Simulation summary

| Formula | Symmetry | Theory | Result | lab value |
|---|---|---|---|---|
| ThGeO4 | I41/a | GGA-PBEsol | cell volume per atom 12.6 Å³/atom | ThGeO4 (I41/amd): volume = 14.24 Å³/atom (diffraction) |
| monoclinic Na₇Lu₃Ti₂O₁₂ | P2, #3 | HSE | energy above the convex hull of competing phases 30 meV/atom | - |